| Compound | Symmetry | Case | Theory | Remark | Result | experiment |
|---|---|---|---|---|---|---|
| 2H-WTe2 | - | 2D sheet, 1 monolayer | rev-vdW-DF2 | - | calculated direct band gap 1.112 eV | - |
| L12 Pd3Sn | - | lattice parameters set to Pd3Pb values | PET-OMAD-S (machine-learned potential) | - | bulk modulus 122 GPa | - |
| Ba4ThTi3O12 | R3m | - | PBEsol | - | theoretical density 6.49 g/cm³ | - |
| BaAg2As2 | I4/mmm | - | r2SCAN | - | density of states within about 0.2 eV of the Fermi energy 0.327 states/eV per atom; direction-averaged Drude plasma frequency 2.664 eV; Drude plasma frequency for light polarized in the basal plane 2.505 eV; free-carrier plasma energy in the c direction 2.957 eV; ρ_0λ averaged over transport directions 34.12 10⁻¹⁶ Ω m²; basal-plane ρλ 42.18 10⁻¹⁶ Ω m² | - |
| CaInN | Cmcm | - | r2SCAN+rVV10 | - | calculated E_gap 0.00 eV | - |
| K2NiF4-type Sr2VO4 | - | - | r2SCAN+U | - | calculated E_gap 0.86 eV | Sr2VO4 (I4/mmm): band gap 0.2 eV (film, optical conductivity) |
| LuCuAu2Cl6 | P-1 | - | r2SCAN | - | formation energy from the elements -1.23 eV per atom | - |
| AlIrS | P213 | - | r2SCAN | - | theoretical density 8.29 g/cm³; energy relative to the most stable decomposition products 645 meV atom⁻¹; atomization energy per atom 4.86 eV per atom; total density of states (TDOS) at E_F 0.53 per eV per atom | - |
| Ca2LaRu | Pnma | - | r2SCAN | - | V/N 31.3 A^3/atom | - |
| Ge3Te2I2 | R-3m | - | r2SCAN+rVV10 | - | electron band mass 0.59 m0 | - |
| TiAg | P4/nmm | lattice parameters set to TiCd values | PBEsol | - | basal-plane resistivity due to electron-phonon scattering at 300 K 28.34 micro-ohm cm; c-axis resistivity due to electron-phonon scattering at 300 K 56.03 micro-ohm cm; λ 0.610; mean free path of electrons at 300 K 7.075 nm | - |
| BeZnS2 | P-4m2 | +1% uniaxial strain along [100], other dimensions held | r2SCAN0 | - | calculated E_gap 5.03 eV | - |
| In3P2Sb | I-4m2 | - | PET-OMAD-S (machine-learned potential) | without LO-TO splitting | highest-frequency Γ mode without LO–TO splitting 298 cm^-1 | In3P2Sb (alloy, F-43m): highest zone-centre phonon 295 cm⁻¹ (film, room-temperature Raman scattering) |
| TiCuSb | Cmcm | - | r2SCAN | - | formation energy from the elements -0.20 eV per atom | - |
| BN | F-43m | +3.6% uniaxial strain along [001], other dimensions held | GW (G0W0@PBE) | - | calculated E_gap 5.67 eV | unstrained BN (zincblende, F-43m): band gap 6.36 eV (298 K) |
| Nb3CN2 | Immm | - | PET-OMat-S (machine-learned potential) | - | lowest Γ-point phonon frequency excluding acoustic modes (imaginary reported as negative) 127.8 cm^-1 | - |